Experiments find that MnSe (alpha, NaCl type, Fm-3m, 8 atoms per cell) has a cell volume V of 163 Å³. Experiments find that V2Pb2O7 (P21/c, 44 atoms per cell, diffraction) has a cell volume V of 653.8 Å³. Experiment gives NaWO3 (perovskite, Pm-3m, 5 atoms per cell, cubic perovskite cell) a cell volume V of 56.62 Å³. Experiments find that RbYbS2 (R-3m, hexagonal axes, Z = 3, 293 K, diffraction) has a cell volume V of 313.4 Å³. Experiment gives Al3La (hexagonal, P63/mmc, Z = 2, precipitate in Ti alloy) a cell volume V of 177.7 Å³. Experiments find that AlLi3N2 (distorted antifluorite superstructure (cI96), Ia-3, 96 atoms per cell) has a cell volume V of 852 Å³. Experiments find that B10H11C3 (Pnn2, 96 atoms per cell, 173 K, diffraction) has a cell volume V of 926.3 Å³. Experiment gives Li2SrSnS4 (tetragonal, I-42m, 16 atoms per cell) a cell volume V of 351.1 Å³. Experiment gives NbFe2 (C14, P63/mmc, 12 atoms per cell) a cell volume V of 159.4 Å³. Experiment gives NaNdO2 (tetragonal α-LiFeO2 structure, I41/amd, Z = 4) a cell volume V of 244.1 Å³. Experiment gives UAl2 (MgCu2 type, Fd-3m, Z = 8, argon-arc melted) a cell volume V of 468.4 Å³. Experiments find that Cs2AgErCl6 (elpasolite (cubic K2NaAlF6 type), Fm-3m, 40 atoms per cell, powder X-ray diffraction) has a cell volume V of 1219 Å³. Experiment gives V2O3 (α-Al2O3 type, R-3c, hexagonal axes, 30 atoms per cell) a cell volume V of 293.8 Å³. Experiments find that CdCr2O4 (spinel, Fd-3m, 56 atoms per cell) has a cell volume V of 635.2 Å³. Experiment gives MnLa3GaS7 (P63, 24 atoms per cell) a cell volume V of 549.1 Å³. Experiment gives BaPbF6 (R-3m, hexagonal axes, 24 atoms per cell, diffraction) a cell volume V of 361.9 Å³. Experiments find that Lu2O3 (I213, 80 atoms per cell, diffraction) has a cell volume V of 1115 Å³. Experiments find that AgAlSe2 (chalcopyrite, I-42d, 16 atoms per cell) has a cell volume V of 381.5 Å³. Experiments find that Mg5Pd2 (P63/mmc, 28 atoms per cell, diffraction) has a cell volume V of 531.6 Å³. Experiment gives Pt3Pb (L1_2, Pm-3m, Z = 1) a cell volume V of 66.82 Å³. Experiment gives K2InP2S7 (C2/m, Z = 4, 100 K, diffraction) a cell volume V of 1215 Å³. Experiments find that BaFe12O19 (M-type hexaferrite, P63/mmc, 64 atoms per cell, single crystal, bulk, flux grown, XRD) has a cell volume V of 694.4 Å³. Experiment gives CuCrO2 (F5_1, R-3m, hexagonal axes, 12 atoms per cell) a cell volume V of 131.5 Å³. Experiments find that SrC4O4 (SrADC type, tetragonal, I41/amd, 36 atoms per cell, 300 K, X-ray diffraction) has a cell volume V of 537.4 Å³.